Calculations on LiSrZrAu intermetallic (space group F4̄3m) with PET-MAD-S 1.6 (machine-learned potential) yield an average volume per atom of 22.8 Å^3/atom.
Calculations on the (102) surface of InAl3As4 (space group I-42m) with r²SCAN yield a surface ionisation energy of 5.53 eV.
Calculations on an ordered Hf₀.₅Zr₀.₅As₀.₅P₀.₅(112̄0) slab (space group R3m) (3.7 Å thick) with LDA (remark: doubtful: it includes the strain energy of another functional's geometry) yield a surface energy of 1.81 J/m².
With r2SCAN+rVV10, we obtain for SnP2O6F2 (space group P-3) (at 300 K) a single-grain lattice thermal conductivity κl (a axis, 100 nm grain) of 4.5 W m⁻¹ K⁻¹, a κL ∥ b (within one 100 nm grain) of 4.5 W m⁻¹ K⁻¹ and an intragranular κ_lat along the c axis (grain size 100 nm) of 0.78 W m⁻¹ K⁻¹.
Calculations on MnPd₆Cu₂ intermetallic (space group C2/m) with r²SCAN yield an electric field gradient Vzz at Mn of -0.35 ×10²¹ V/m², an asymmetry parameter of the electric field gradient at Mn of 0.43, a Mn quadrupolar coupling constant CQ (absolute value) of 2.80 MHz, a maximum manganese nuclear quadrupole resonance (NQR) frequency of 0.813 MHz, an electric field gradient Vzz at Cu of 0.39 ×10²¹ V/m² and an asymmetry parameter of the electric field gradient at Cu of 0.72.
With r2SCAN+rVV10 shifted to the HSE06 gap, we obtain for PoCl₆F₂ (space group P1̄) a refractive index n at 3° from [100] (λ = 589 nm) of 1.77, a refractive index at 589 nm for light polarized at 31° to b of 2.22 and a 589 nm refractive index for polarization 38° off the c-axis of 2.59.
Calculations on karrooite (magnesium dititanate) with HSE yield a total magnetic moment per atom of 0.00 Bohr magnetons per atom.
With GGA-PBEsol, we obtain for TaMoN (space group P4/nmm) (+1% uniaxial strain along [001]) an average volume per atom of 12.2 Å^3/atom. Measurements on unstrained TaMoN (P4/nmm) find a volume of 12.34 Å³/atom (diffraction).
Calculations on NiWO4 (space group C2/m) with r2SCAN+U yield a heat of formation of -1.90 eV per atom. Experiment gives NiWO4 (P2/c) a formation enthalpy of -270.9 kcal/mol (298 K).
With r²SCAN, we obtain for Ca2HfSnO6 (space group P21/c) an energy above the convex hull of 0.0 meV per atom, an atomisation energy per atom of 6.17 eV per atom, a mass density of 6.27 g/cm3 and an E_form (SOC) of -3.079 eV per atom.
With r2SCAN+rVV10, we obtain for RuTlOCl₄ (space group C2/m) a D(EF) with spin-orbit interaction of 0.21 per eV per atom.
Calculations on the cesium barium beryllium fluoride Cs₂BaBe₂F₈ (space group R3̄m) with r²SCAN yield an average Bader volume per Cs atom of 31.1 Å³, an average Bader volume per Ba atom of 24.7 Å³, an average Bader volume per Be atom of 1.3 Å³ and an average Bader volume per F atom of 15.7 Å³.
With PET-OMAD-S (machine-learned potential), we obtain for InZnAsTe (space group R3m) an average volume per atom of 28.2 Å^3/atom.
With GGA-PBEsol, we obtain for the titanium vanadium chromium nitride TiVCr₂N₄ (space group Pmm2) (under 1.5 GPa pressure) (remark: doubtful) a largest Cr–ligand distance in the first coordination shell of 2.058 Å and a dilatation ΔV/V of -0.539 %.
With r2SCAN+U, we obtain for Na5Cr(PO4)2F2 (space group P-3) a Curie point of 2.1 K, a TMF of 4.5 K, a paramagnetic Curie temperature θp of 4.5 K, a magnon bandwidth W of 1.2 meV, a spin-wave stiffness coefficient of 1.6 meV Å² and a micromagnetic exchange stiffness of 0.01 pJ/m.
With r²SCAN, we obtain for a pair of Ge_Mg and Mg_Ge antisite defects in MgSr₃GeN₄ (space group Pnna) (charge: 0) a total energy change on exchanging the positions of two nearby atoms of 1.04 eV.
Calculations on BaCa2Zn2CdIn (space group R-3m) (2 + 2 superlattice) with HSE yield a theoretical band gap of 0.00 eV.
Calculations on Al2SbAs (space group P4/mmm) (+2.4% uniaxial strain along [110]) with WC (remark: without LO-TO splitting) yield a highest Γ-point phonon frequency of 279 cm^-1.
Calculations on the yttrium zirconium oxide YZr₄O₉ (space group P1) with r²SCAN yield an electric field gradient Vzz at Y of 8.80 ×10²¹ V/m² and an asymmetry parameter of the electric field gradient at Y of 0.96.
With WC, we obtain for AlB2-type hafnium diboride (space group P6/mmm) (uniaxial strain ε = +3% along [112̄0]) a theoretical band gap of 0.00 eV. In experiments on unstrained HfB2 (P6/mmm), the band gap is 0 eV (a metal, no gap).
With r2SCAN+U, we obtain for PbCuF5 (space group P-1) an average volume per atom of 14.6 Å^3/atom.
Calculations on HfNiCuAl intermetallic (space group P6₃mc) with r²SCAN yield a theoretical band gap of 0.00 eV.
Calculations on amorphous Si53La47 oxide with r²SCAN (remark: a learned potential made the glass) yield an energy of formation of -3.326 eV per atom.
With r2SCAN+rVV10, we obtain for PbCsPS₄ (space group Pnma) an average Bader volume per Cs atom of 38.0 Å³, an average Bader volume per Pb atom of 23.6 Å³, an average Bader volume per P atom of 9.7 Å³ and an average Bader volume per S atom of 30.4 Å³.